First-principles data

When PdZn (P4/mmm) is measured, the volume is 14.06 Å³/atom (diffraction). When β1-PdZn is calculated with DFT-LDA, the V/N is 13.2 A^3/atom. We ran HSE06, with the vacuum from r2SCAN+rVV10 on the (100) ScOI surface (C2/m, No. 12) and found that its HSE06 ionization potential of the most stable surface is 6.25 eV and its surface HSE06 electron affinity is 3.18 eV. We ran DFT-LDA on TaRuNiAl (P4mm, No. 99) and found that its average DOS within approximately ±0.2 eV of the Fermi level is 0.839 states/eV per atom and its Fermi velocity averaged over the Fermi surface is 3.412 10⁵ m/s. We ran GGA-PBE on Ta₃IrB₃ (Cmcm, No. 63) and found that its enthalpy of formation is -0.74 eV per atom. We ran r²SCAN on KPdSn (P2₁/m, No. 11) and found that its net magnetic moment μ is 0.00 μB per atom. When Cs₂Li₂MgCrTe₄ (C2/m, No. 12) is calculated with r²SCAN, the density is 4.26 g/cc and the energy of cohesion is 2.98 eV per atom. When Y₂CuGe₆ (Amm2, No. 38) is calculated with r²SCAN, the net magnetic moment μ is 0.00 μB per atom. We ran r2SCAN+rVV10 on CsPbF₃ (P4mm, No. 99) and found that its enthalpy of formation is -2.73 eV per atom. When alpha-Sn (Fd-3m) is calculated with WC, the average DOS within approximately ±0.2 eV of the Fermi level is 0.080 states/eV per atom. When CaHfF₆ (P3̄1c, No. 163) is calculated with HSE, the computed minimum direct band gap is 9.49 eV, the density is 3.79 g/cc and the E_compound − E_competing phases is 19 meV atom⁻¹. We ran PBE+D3(BJ) on cristobalite-type BPO₄ (I4̄, No. 82) and found that its electron effective mass is 0.66 m_e. When CdS (F-43m) is measured, the volume is 24.81 Å³/atom (diffraction). We ran GGA-PBEsol on zinc-blende CdS and found that its V/N is 24.8 A^3/atom.